DFT results

platinum ditelluride (space group Pa-3) by DFT-LDA -> volume per atom 24 Å^3/atom; vs observed: PtTe2 (P-3m1): volume = 24.43 Å³/atom (diffraction)
Sc3Ni2Si2 (space group Pbcm) by r²SCAN -> volume per atom 16 Å^3/atom
magnesium boronitride (space group P4/mmm), (001) biaxial strain, ε = +0.8% by r²SCAN -> volume per atom 11 Å^3/atom; vs observed: unstrained Mg3BN3 (P63/mmc): volume = 12.46 Å³/atom (diffraction)
Ti3Ni13 (space group P-6m2) by EAM (force field) -> volume per atom 12 Å^3/atom
NaAu2O4 (space group I41/a) by r²SCAN -> volume per atom 14 Å^3/atom
γ'-molybdenum monocarbide (space group P63/mmc), at a pressure of 4 GPa by r²SCAN+SOC -> volume per atom 10 Å^3/atom
zirconium tungstate (space group P213) by r²SCAN+rVV10 -> volume per atom 18 Å^3/atom; vs observed: volume = 17.44 Å³/atom (diffraction)
Mg3Al2P4 (space group C2/c), at a pressure of 6 GPa by r²SCAN+D3(BJ) -> volume per atom 18 Å^3/atom
Y3Mg3RhCuAg (space group P-6) by r²SCAN -> volume per atom 22 Å^3/atom
W2Mo2P5As3 (space group Cm), at a pressure of 3 GPa by PET-OMAD-S (machine-learned potential) -> volume per atom 15 Å^3/atom
MgCr2F12 (space group P-1) by r²SCAN+U+rVV10 -> volume per atom 12 Å^3/atom
HgAsSb (space group P3m1) by DFT-LDA (remark: doubtful: it relaxed to a cell whose proportions differ from the given one's by over 8%) -> volume per atom 24 Å^3/atom
Pd2PbBi (space group Cmc21) by r²SCAN -> volume per atom 21 Å^3/atom
ScRh2Ga4 (space group R-3m) by optPBE-vdW -> volume per atom 17 Å^3/atom
AgBr2 (space group P4/nmm) by rev-vdW-DF2 -> volume per atom 26 Å^3/atom
Y2RuNiZn (space group Imm2), (001) biaxial strain, ε = -1% by MACE-MPA-0 (machine-learned potential) -> volume per atom 19 Å^3/atom
lutetium orthoaluminate (space group P21/m) by MACE-MPA-0 (machine-learned potential) -> volume per atom 13 Å^3/atom
HfTiMnCo (space group P4mm) by r²SCAN -> volume per atom 14 Å^3/atom
indium(III) nitride, -1.5% [1-100] uniaxial strain by GFN1-xTB (tight binding) -> volume per atom 17 Å^3/atom; vs observed: unstrained InN (P63mc): volume = 15.39 Å³/atom (diffraction)
NaRa3PdO6 (space group R-3c) by r²SCAN -> volume per atom 17 Å^3/atom
C7H13N3O3 (space group P21) by r²SCAN+rVV10 -> volume per atom 8 Å^3/atom
Sc3TeSe (space group P21/m) by r²SCAN -> volume per atom 23 Å^3/atom
VxAl1−xB2 (x = 0.75) (space group P6/mmm), random solid solution by r²SCAN -> volume per atom 8 Å^3/atom
Bi2SeS2 (space group R-3m) by r²SCAN+D4 -> volume per atom 27 Å^3/atom
Ga4NP3 (space group P3m1) by MACE-MPA-0 (machine-learned potential) -> volume per atom 19 Å^3/atom
Rb3K2InCl6 (space group C2/m) by r²SCAN+rVV10 -> volume per atom 33 Å^3/atom
Y3Sn4 (space group Cmcm) by r²SCAN -> volume per atom 27 Å^3/atom
Mg11CdO12 (space group P4/mmm) by HSE -> volume per atom 10 Å^3/atom
Sr3CrN4 (space group Pbca) by r²SCAN -> volume per atom 17 Å^3/atom; vs observed: volume = 17.02 Å³/atom (293 K, diffraction)
TiAl2 (space group P63/mmc) by r²SCAN -> volume per atom 16 Å^3/atom; vs observed: TiAl2 (Cmmm): volume = 16.09 Å³/atom (diffraction)
FeSi2O6 (space group C2/c) by r²SCAN+U+rVV10 -> volume per atom 12 Å^3/atom
Y2ZnAl (space group Fm-3m) by r²SCAN+D3(BJ)-ATM+SOC -> volume per atom 23 Å^3/atom